{"formula": "C8H6N4OS (P-1, Z = 2, 293 K, diffraction)", "source": "lab-measured", "unit cell volume [Å³]": 449.8}
{"formula": "AlNi (CsCl type, Pm-3m, 2 atoms per cell, 298 K)", "source": "lab-measured", "unit cell volume [Å³]": 23.89}
{"formula": "USi2 (β, hexagonal, P6/mmm, 3 atoms per cell, X-ray diffraction)", "source": "lab-measured", "unit cell volume [Å³]": 54.12}
{"formula": "VSe2 (octahedral coordination, P-3m1, Z = 1)", "source": "lab-measured", "unit cell volume [Å³]": 59.68}
{"formula": "CdSiP2 (tetragonal, I-42d, Z = 4)", "source": "lab-measured", "unit cell volume [Å³]": 336}
{"formula": "Ta5N6 (hexagonal, P63/mcm, Z = 2)", "source": "lab-measured", "unit cell volume [Å³]": 245.4}
{"formula": "V6C5 (P3112, Z = 3, diffraction)", "source": "lab-measured", "unit cell volume [Å³]": 323.1}
{"formula": "SrGe2 (P-3m1, 3 atoms per cell, experimental value quoted from Evers et al.)", "source": "lab-measured", "unit cell volume [Å³]": 75.34}
{"formula": "YPd2P2 (ThCr2Si2 type, I4/mmm, Z = 2, X-ray powder diffraction)", "source": "lab-measured", "unit cell volume [Å³]": 161.8}
{"formula": "VSi2 (hexagonal, CrSi2 type, P6222, Z = 3)", "source": "lab-measured", "unit cell volume [Å³]": 114.6}
{"formula": "H5C3N2Cl (P21/c, 44 atoms per cell, 150 K, diffraction)", "source": "lab-measured", "unit cell volume [Å³]": 440.3}
{"formula": "ZnS (4H, P63mc, 8 atoms per cell)", "source": "lab-measured", "unit cell volume [Å³]": 156.5}
{"formula": "GdTiGe (I4/mmm, 12 atoms per cell, diffraction)", "source": "lab-measured", "unit cell volume [Å³]": 255.4}
{"formula": "ZnP2H20C4N4O6 (P21/c, Z = 2, 293 K, diffraction)", "source": "lab-measured", "unit cell volume [Å³]": 618.3}
{"formula": "AlCuH28S2ClO22 (P-1, Z = 1, diffraction)", "source": "lab-measured", "unit cell volume [Å³]": 512.4}
{"formula": "ScPo (P63/mmc, Z = 2, diffraction)", "source": "lab-measured", "unit cell volume [Å³]": 106}
{"formula": "Ca3Fe2Si3O12 (garnet, Ia-3d, 160 atoms per cell, 298 K, X-ray diffraction)", "source": "lab-measured", "unit cell volume [Å³]": 1749}
{"formula": "Ge (diamond, Fd-3m, 8 atoms per cell, 300 K)", "source": "lab-measured", "unit cell volume [Å³]": 180}
{"formula": "C5H4N3 (P21, Z = 4, 296 K, diffraction)", "source": "lab-measured", "unit cell volume [Å³]": 472.7}
{"formula": "PrMo6O12 (I4/m, 76 atoms per cell, 293 K, diffraction)", "source": "lab-measured", "unit cell volume [Å³]": 850.4}
{"formula": "TiN (cubic, Fm-3m, 8 atoms per cell, 298 K)", "source": "lab-measured", "unit cell volume [Å³]": 76.23}
{"formula": "CoGe (cubic B20 (FeSi type), P213, Z = 4, powder, earlier published value)", "source": "lab-measured", "unit cell volume [Å³]": 99.32}
{"formula": "CuLi2N (C32 type (approximately), P6/mmm, 4 atoms per cell, approximate composition)", "source": "lab-measured", "unit cell volume [Å³]": 44.21}
{"formula": "TlSn (P4/mmm, Z = 1, diffraction)", "source": "lab-measured", "unit cell volume [Å³]": 57.16}
{"formula": "GeO2 (argutite (tetragonal), P42/mnm, Z = 2)", "source": "lab-measured", "unit cell volume [Å³]": 55.09}
{"formula": "CaTe (rocksalt, Fm-3m, Z = 4)", "source": "lab-measured", "unit cell volume [Å³]": 255.4}
{"formula": "C10H16O10Zn (P-1, 37 atoms per cell, 293 K, diffraction)", "source": "lab-measured", "unit cell volume [Å³]": 333.3}
{"formula": "Si (Fd-3m, 8 atoms per cell, boron content 1e14 cm-3)", "source": "lab-measured", "unit cell volume [Å³]": 160.1}
{"formula": "Ti2CdC (P63/mmc, 8 atoms per cell)", "source": "lab-measured", "unit cell volume [Å³]": 119.8}
{"formula": "LiTaO3 (rhombohedral, R3c, hexagonal axes, 30 atoms per cell)", "source": "lab-measured", "unit cell volume [Å³]": 317.2}
{"formula": "CuSiH2O4 (R-3, hexagonal axes, Z = 18, diffraction)", "source": "lab-measured", "unit cell volume [Å³]": 1439}
{"formula": "LiCaAlF6 (P-31c, 18 atoms per cell, diffraction)", "source": "lab-measured", "unit cell volume [Å³]": 208.3}